Calculated properties

r2SCAN predicts that IrSr3O6 (R-3, #148) has an energy above hull of 38 meV/atom, a cohesive energy of 5.22 eV/atom, a density of 5.75 g/cm³ and a formation energy with spin-orbit coupling of -2.276 eV/atom.

r2SCAN predicts that Ga2(SeO3)3 (P63/m) has an energy above hull of 0.0 meV/atom, a cohesive energy of 4.01 eV/atom and a density of 3.49 g/cm³.

r2SCAN predicts that AlMg30CuO32 (P4/mmm, #123) has an energy above hull of 25 meV/atom, a cohesive energy of 5.24 eV/atom and a density of 3.72 g/cm³.

r²SCAN+rVV10 predicts that C6H6F4N4O8 (P21/c, #14) has an energy above hull of 453 meV/atom, a cohesive energy of 4.48 eV/atom and a density of 2.05 g/cm³.

r2SCAN gives AcBaLiO3 (Cmcm, #63) an energy above hull of 66 meV/atom, a cohesive energy of 5.46 eV/atom, a density of 6.63 g/cm³ and a formation energy with spin-orbit coupling of -2.849 eV/atom.

r2SCAN gives CdAl2SiO6 (C2/c) an energy above hull of 70 meV/atom, a cohesive energy of 5.78 eV/atom and a density of 4.16 g/cm³.

r2SCAN gives SnPdS (P213, #198) an energy above hull of 0.0 meV/atom, a cohesive energy of 3.98 eV/atom, a density of 7.26 g/cm³ and a formation energy with spin-orbit coupling of -0.534 eV/atom.

r2SCAN predicts that BeNa4F6 (Cc, #9) has an energy above hull of 68 meV/atom, a cohesive energy of 4.29 eV/atom and a density of 2.37 g/cm³.

r²SCAN+U+rVV10 predicts that ScCrO2Br2 (Pmm2) has an energy above hull of 58 meV/atom and a density of 4.26 g/cm³.

r²SCAN+rVV10 predicts that MgTl4Cl6 (R-3c, #167) has an energy above hull of 18 meV/atom, a cohesive energy of 3.22 eV/atom, a density of 5.59 g/cm³ and a formation energy with spin-orbit coupling of -1.419 eV/atom.

r²SCAN+U gives ZnMnTiP3O12 (Cc, #9) an energy above hull of 31 meV/atom and a density of 3.47 g/cm³.

r²SCAN+U predicts that Fe2Ag5F12 (C2/m, #12) has an energy above hull of 52 meV/atom and a density of 5.31 g/cm³.

r²SCAN+U gives CeI2Br (P21/m, #11) an energy above hull of 15 meV/atom and a density of 5.30 g/cm³.

r²SCAN+rVV10 predicts that BiSeI (Pnma, #62) has an energy above hull of 0.0 meV/atom, a cohesive energy of 2.73 eV/atom, a density of 6.95 g/cm³ and a formation energy with spin-orbit coupling of -0.404 eV/atom. Experimentally, it has a density of 7.16 g/cm³ (298 K, X-ray) and a formation enthalpy of -103 kJ/mol, or -0.355 eV per atom (at 298 K, by electromotive force measurements).

r²SCAN+rVV10 predicts that C3H4N4O (P21/c) has an energy above hull of 134 meV/atom, a cohesive energy of 4.80 eV/atom and a density of 1.79 g/cm³.

r²SCAN+U gives AgMnP2O8 (P-1, #2) an energy above hull of 72 meV/atom and a density of 3.88 g/cm³.

r2SCAN gives Zn4NaAs3 (R-3m, #166) an energy above hull of 0.0 meV/atom, a cohesive energy of 2.30 eV/atom and a density of 5.23 g/cm³.

r²SCAN+U+rVV10 gives CrFeO2Br2 (Pmm2, #25) an energy above hull of 61 meV/atom and a density of 4.68 g/cm³.

r²SCAN+U predicts that SrCaNp2O8 (C2/m) has an energy above hull of 48 meV/atom and a density of 7.59 g/cm³.

r²SCAN+rVV10 predicts that MoW3Te4Se4 (P-6m2, #187) has an energy above hull of 60 meV/atom, a cohesive energy of 4.69 eV/atom, a density of 8.86 g/cm³ and a formation energy with spin-orbit coupling of -0.330 eV/atom.

r²SCAN+rVV10 predicts that CuSr8N2 (C2/m, #12) has an energy above hull of 145 meV/atom, a cohesive energy of 2.92 eV/atom and a density of 2.82 g/cm³.

r²SCAN+U gives Ga2Cu3CaSb2O12 (Pn-3, #201) an energy above hull of 17 meV/atom, a density of 6.45 g/cm³ and a formation energy with spin-orbit coupling of -1.742 eV/atom.

r²SCAN+rVV10 predicts that C6H7AuN4 (P-1, #2) has an energy above hull of 246 meV/atom, a cohesive energy of 4.71 eV/atom, a density of 2.80 g/cm³ and a formation energy with spin-orbit coupling of 0.045 eV/atom.

r2SCAN predicts that vergasovaite (Cu3MoO9S) has an energy above hull of 0.0 meV/atom, a cohesive energy of 4.61 eV/atom and a density of 4.52 g/cm³.